crystal & symmetry & system & functional & remark & result & experiment \\
\hline
diamond-cubic germanium & - & at p = 1.5 GPa & PET-OMAD-S (machine-learned potential) & - & G_VRH 39.73 GPa; VRH Young's modulus 100.5 GPa; elastic constant C11 109.2 GPa; elastic constant C12 52.13 GPa; elastic constant C44 49.57 GPa; ν_VRH 0.265 & Ge (Fd-3m): shear modulus = 54.5 GPa (isotropic aggregate from single-crystal elastic constants); Ge (Fd-3m) at ambient pressure: Young's modulus = 132 GPa, C11 = 129 GPa (single crystal, 300 K), Poisson's ratio = 0.28; Ge (diamond structure, Fd-3m) at ambient pressure: C44 = 67.3 GPa (elastic wave velocity); Ge (diamond, Fd-3m) at ambient pressure: C12 = 47.9 GPa (single crystal) \\
lithium tungsten oxide & P212121 & - & r2SCAN & - & volume per atom 10.2 Å3/atom & Li2WO4 (C2/c): volume = 10.36 Å³/atom (diffraction) \\
CoPtNi4Cu2 & P3m1 & 1/1 SL & EAM (force field) & - & elastic constant C44 47.63 GPa; ν_VRH 0.328; polycrystalline longitudinal sound velocity 4.575 km/s; polycrystalline transverse sound velocity 2.316 km/s; Debye temperature from elastic constants 341.5 K & - \\
LiScAl2 & F-43m & - & PBE & - & crystallographic density Dx 2.56 g/cc; cohesive energy Ec 3.34 eV atom⁻¹; density of states at the Fermi energy 0.37 per eV per atom & - \\
magnesium metatitanate & R3m & - & r2SCAN+rVV10 & - & calculated band gap Eg 2.79 eV & MgTiO3 (R-3): band gap = 3.7 eV (298 K) \\
wurtzite AlN & P63mc & +2% biaxial strain in the (0001) plane & GW (G0W0 from PBE) & - & calculated minimum direct band gap 5.357 eV & unstrained AlN (wurtzite, P63mc): band gap = 6.0 eV (300 K) \\
Cs2AgBiCl6 double perovskite & Fm-3m & - & PBEsol & without LO-TO splitting & top zone-centre optical mode 274 cm^-1 & highest zone-centre phonon = 280 cm⁻¹ (single crystal, Raman spectroscopy at 532 nm) \\
PdBe2 & I4/mmm & - & r2SCAN & - & crystallographic density Dx 6.05 g/cc; cohesive energy Ec 3.95 eV atom⁻¹; density of states at the Fermi energy 0.235 per eV per atom & - \\
half-Heusler MgPtSb & - & - & PBEsol & - & volume per atom 20.6 Å3/atom & - \\
SrCoGe & Pnma & - & r2SCAN & - & enthalpy of formation -0.31 eV atom⁻¹ & - \\
YbAuBi & P63mc & - & r2SCAN+rVV10 & - & net spin moment 0.00 μB/atom & - \\
lithium iron arsenide & P-62m & transition: Néel & PBE force theorem & - & paramagnetic Curie temperature θp (force theorem) -153 K & - \\
Mo2NbCN2 & I4mm & - & SevenNet-l3i5 (machine-learned potential) & doubtful: it relaxed to a cell whose proportions differ from the given one's by over 8% & frequency of the lowest Γ-point optical mode (negative values denote imaginary frequencies) -68.45 cm^-1 & - \\
Sr2BN2(N3) & C2/m & - & HSE06 & - & electronic contribution to the dielectric constant 2.99; wavenumber of the lowest optical phonon at the Γ point 86 cm^-1; wavenumber of the highest vibrational mode at the Brillouin zone center with TO–LO splitting 2241 cm^-1 & - \\
RbAgCl2 & Cmcm & - & HSE06 & - & volume per atom 31.0 Å3/atom & - \\
cubic perovskite cesium calcium chloride & - & - & HSE06 & - & calculated smallest valence-to-conduction band separation at the same k-point 6.91 eV; crystallographic density Dx 2.88 g/cc; signed distance to the hull of all other phases (positive above) -16 meV atom⁻¹ & density = 2.9 g/cm³ \\